Experimental results

formula	unit-cell volume (experimental) [Å³]
CaTe (rock-salt, Fm-3m, Z = 4)	255.8
Rb2Mo6Te6 (P63/m, Z = 1)	379.5
Sc2Se3O9 (P63/m, Z = 2, diffraction)	439
Pu5Ru3 (I4/mcm, 32 atoms per cell, diffraction)	660.3
GdVO4 (I41/amd, Z = 4, 293 K, diffraction)	332.5
BaTeO4 (P21/c, Z = 4, 295 K, diffraction)	401
TmInAu (Fe2P type, P-62m, 9 atoms per cell, X-ray powder diffraction)	194.6
C3H13O5N2S (P-1, 48 atoms per cell, 150 K, diffraction)	401.5